{"formula": "Y4BSeS2", "sg": "I-4m2, no. 119", "xc": "r2SCAN", "formation energy relative to the convex hull [meV per atom]": 54, "E_coh per atom [eV atom⁻¹]": 5.67, "N(E_F) [per eV per atom]": 0.24, "band-structure Sommerfeld coefficient γ_band [mJ/(mol K²)]": 4.48, "density [g/cm^3]": 4.89}
{"formula": "K3CaCe2O6", "sg": "C2/m, no. 12", "xc": "r²SCAN+U", "formation energy relative to the convex hull [meV per atom]": 0.0, "N(E_F) [per eV per atom]": 0.66, "band-structure Sommerfeld coefficient γ_band [mJ/(mol K²)]": 18.6, "density [g/cm^3]": 4.35}
{"formula": "α-bismuth(III) oxide (Bi2O3)", "xc": "r2SCAN", "molar heat capacity at constant volume at 50 K [J/(mol K)]": 33.0, "molar heat capacity at constant volume at 100 K [J/(mol K)]": 60.5, "molar heat capacity at constant volume at 200 K [J/(mol K)]": 93.0, "molar heat capacity at constant volume at 298 K [J/(mol K)]": 107.0, "molar heat capacity at constant volume at 600 K [J/(mol K)]": 119.5, "molar heat capacity at constant volume at 1000 K [J/(mol K)]": 123.0, "experimental value": "heat capacity = 114 J/(mol K) (298.15 K, evaluated compilation)"}
{"formula": "CaAl2O4", "sg": "P21/m", "xc": "r2SCAN", "phonon entropy at 50 K [J/(mol K)]": 1.4, "phonon entropy at 100 K [J/(mol K)]": 11.2, "phonon entropy at 200 K [J/(mol K)]": 49.0, "phonon entropy at 298 K [J/(mol K)]": 89.6, "phonon entropy at 600 K [J/(mol K)]": 188.3, "phonon entropy at 1000 K [J/(mol K)]": 272.3, "experimental value": "CaAl2O4 (P21/c): standard entropy = 114.2 J/(mol K) (298.15 K)"}
{"formula": "Y6MnSn2", "sg": "P-62m, no. 189", "xc": "r2SCAN", "formation energy relative to the convex hull [meV per atom]": 15, "E_coh per atom [eV atom⁻¹]": 4.34, "N(E_F) [per eV per atom]": 0.59, "band-structure Sommerfeld coefficient γ_band [mJ/(mol K²)]": 12.60, "density [g/cm^3]": 5.32, "formation energy with SOC [eV atom⁻¹]": -0.514}
{"formula": "Hf4Mo", "sg": "R-3m, no. 166", "case": "lattice fixed to that of Ta4Mo", "xc": "PBEsol+DMFT", "coefficient of the T-linear term in the electronic heat capacity [mJ/(mol K²)]": 11.205}
{"formula": "L12 NbZn3", "xc": "PET-OMAD-S (machine-learned potential)", "wavenumber of the lowest-lying optical phonon at the Brillouin zone centre (negative if imaginary) [cm^-1]": 134.5, "orientation-averaged linear thermal expansion coefficient α_L(300 K) [10⁻⁶/K]": 14.00, "Grüneisen parameter at 300 K": 2.087, "isobaric heat capacity at 300 K [J/(mol K)]": 97.08, "entropy at 298.15 K [J/(mol K)]": 133.64}
{"formula": "Mg3ZnSn3", "sg": "Cmmm, no. 65", "xc": "r2SCAN", "formation energy relative to the convex hull [meV per atom]": 151, "E_coh per atom [eV atom⁻¹]": 2.36, "N(E_F) [per eV per atom]": 0.37, "band-structure Sommerfeld coefficient γ_band [mJ/(mol K²)]": 6.09, "density [g/cm^3]": 5.02, "formation energy with SOC [eV atom⁻¹]": -0.023}
{"formula": "hcp gold (Au)", "sg": "P63/mmc, no. 194", "xc": "r2SCAN", "wavenumber of the lowest-lying optical phonon at the Brillouin zone centre (negative if imaginary) [cm^-1]": 34.27, "orientation-averaged linear thermal expansion coefficient α_L(300 K) [10⁻⁶/K]": 18.00, "Grüneisen parameter at 300 K": 3.523, "isobaric heat capacity at 300 K [J/(mol K)]": 26.20, "entropy at 298.15 K [J/(mol K)]": 50.60, "experimental value": "Au (Fm-3m): Grüneisen parameter = 3.17 (298 K, heat capacity taken from Debye model, expansion and bulk modulus), heat capacity = 25.5 J/(mol K) (298 K), standard entropy = 11.4 cal/(mol K) (298 K, third-law calorimetry); Au (phase not stated): linear thermal expansion coefficient = 14.2 10⁻⁶/K (273.15 to 373.15 K, mean from 0 °C)"}
{"formula": "SrAuZn2Sn", "sg": "Imm2, no. 44", "xc": "r2SCAN", "formation energy relative to the convex hull [meV per atom]": 59, "E_coh per atom [eV atom⁻¹]": 2.75, "N(E_F) [per eV per atom]": 0.41, "band-structure Sommerfeld coefficient γ_band [mJ/(mol K²)]": 4.85, "density [g/cm^3]": 7.93, "formation energy with SOC [eV atom⁻¹]": -0.472}
{"formula": "InGa3P2Sb2", "sg": "P-4m2, no. 115", "xc": "PBEsol", "wavenumber of the lowest-lying optical phonon at the Brillouin zone centre (negative if imaginary) [cm^-1]": 32.75, "orientation-averaged linear thermal expansion coefficient α_L(300 K) [10⁻⁶/K]": 5.709, "Grüneisen parameter at 300 K": 0.691, "isobaric heat capacity at 300 K [J/(mol K)]": 186.00, "entropy at 298.15 K [J/(mol K)]": 277.04}
{"formula": "Cu2FeAlO4", "sg": "P-3m1, no. 164", "xc": "r²SCAN+U", "molar heat capacity at constant volume at 50 K [J/(mol K)]": 25.6, "molar heat capacity at constant volume at 100 K [J/(mol K)]": 59.2, "molar heat capacity at constant volume at 200 K [J/(mol K)]": 116.8, "molar heat capacity at constant volume at 298 K [J/(mol K)]": 149.6, "molar heat capacity at constant volume at 600 K [J/(mol K)]": 184.0, "molar heat capacity at constant volume at 1000 K [J/(mol K)]": 193.6}